Computed values

Calculations on IrNaTe₂ in #164 with PBEsol yield a calculated minimum direct band gap of 0.680 eV.
With PBEsol, we obtain for K₅CsP₂ in #156 (same cell size and shape as RbK₅P₂) a calculated minimum direct band gap of 0.439 eV.
Calculations on Al₃PSb₂ in #156 with LC-ωPBE yield a calculated minimum direct band gap of 5.445 eV.
When LaCuOS (tetragonal, P4/nmm) is measured, the band gap is 3.14 eV (direct). Calculations on lanthanum copper oxysulfide (LaCuOS) in #67 with HISS+SOC yield a calculated minimum direct band gap of 2.908 eV.
With BLYP+D3(BJ), we obtain for Ga₃Al₃S₆TeSe₂ in #8 (+3% biaxial strain parallel to (001), zero out-of-plane strain) a calculated minimum direct band gap of 0.731 eV.
With PBE0+SOC, we obtain for Zn₄BeSe₅ in #160 a calculated minimum direct band gap of 3.248 eV.
Calculations on Al₅As₂Sb₃ in #160 (same cell size and shape as Ga₅As₂Sb₃) with HSE06 yield a calculated minimum direct band gap of 1.128 eV.
Calculations on a two-dimensional crystal of Sn₂Se₃Te in #6 (2-layer-thick film) with HSE06+D3 yield a calculated minimum direct band gap of 0.588 eV.
Experiment gives unstrained AlN (hexagonal, P63mc) a band gap of 6.28 eV (0 K). Calculations on w-aluminum nitride ([0001] axis strained uniaxially by +1%) with HSE06 yield a calculated minimum direct band gap of 5.616 eV.
Calculations on Ca₃NF₃ in #221 with r2SCAN yield a calculated minimum direct band gap of 2.545 eV.
As measured, unstrained Nb2O5 (orthorhombic, Pbam) has a band gap of 3.5 eV. With HISS, we obtain for N-niobium pentoxide ((001)-plane biaxial strain: -1%) a calculated minimum direct band gap of 4.415 eV, a directional harmonic mean hole mass ⟨1/m_h*⟩⁻¹ of 9.326 m_e, an energy difference ΔE with respect to the unstrained lattice of 4.003 meV atom⁻¹ and a mean in-plane normal stress in the tension-positive convention of -4.693 GPa.
Calculations on SnSi₅C₆ in #156 (-2.4% biaxial strain parallel to (0001), zero out-of-plane strain) with r2SCAN yield a calculated minimum direct band gap of 2.539 eV.
Measurements on CuScS2 (P3m1) find a smallest direct gap of 2.3 eV (optical absorption). With evGW0@r2SCAN, we obtain for CuScS₂ in #113 a calculated minimum direct band gap of 1.882 eV.
With DSH, we obtain for CdSr₂O₃ in #44 (+2.4% biaxial strain parallel to (001), zero out-of-plane strain) a calculated minimum direct band gap of 4.080 eV.
Calculations on CaGeF6 in R-3 with PBEsol yield a calculated minimum direct band gap of 6.378 eV.
With LDA, we obtain for Sn₂As₂Te₅ in #164 (+2% biaxial strain parallel to (0001), zero out-of-plane strain) a calculated minimum direct band gap of 0.197 eV.
With HISS, we obtain for Ga6P2As3Sb in P3m1 (on the lattice of Al6P2As3Sb) a calculated minimum direct band gap of 0.572 eV.
Calculations on Rb2Ag2HfSe4 in C222 (on the lattice of Rb2Ag2HfS4) with GW (G0W0@HSE06) yield a calculated minimum direct band gap of 3.437 eV.
Calculations on COSe in R3m (at 2 GPa) with HSE06+D3 yield a calculated minimum direct band gap of 5.076 eV and a directional harmonic mean hole mass ⟨1/m_h*⟩⁻¹ of 1.850 m_e.
Calculations on FrLaO2 in P63/mmc with WC yield a calculated minimum direct band gap of 2.778 eV.
Calculations on Li2CuBi in Cmcm with HSE06 (remark: doubtful) yield a calculated minimum direct band gap of 0.476 eV.
In experiments on unstrained Si3N4 (c (cubic), Fd-3m), the band gap is 4.8 eV. With HSE06, we obtain for beta-Si3N4 in P63/m (+1.5% biaxial strain in the (0001) plane) a calculated minimum direct band gap of 6.115 eV.
In experiments on InAs (wurtzite, P63mc), the band gap is 0.48 eV (nanostructure, 10 K, polarized photocurrent spectroscopy). With HSE06, we obtain for wurtzite indium arsenide ((101̄0)-plane biaxial strain: +0.8%) a calculated minimum direct band gap of 0.356 eV, an energy difference ΔE with respect to the unstrained lattice of 1.612 meV atom⁻¹ and a mean in-plane normal stress in the tension-positive convention of 0.944 GPa.
With PBEsol, we obtain for AlWO₄ in #12 ((010)-plane biaxial strain: -0.5%) a calculated minimum direct band gap of 1.143 eV.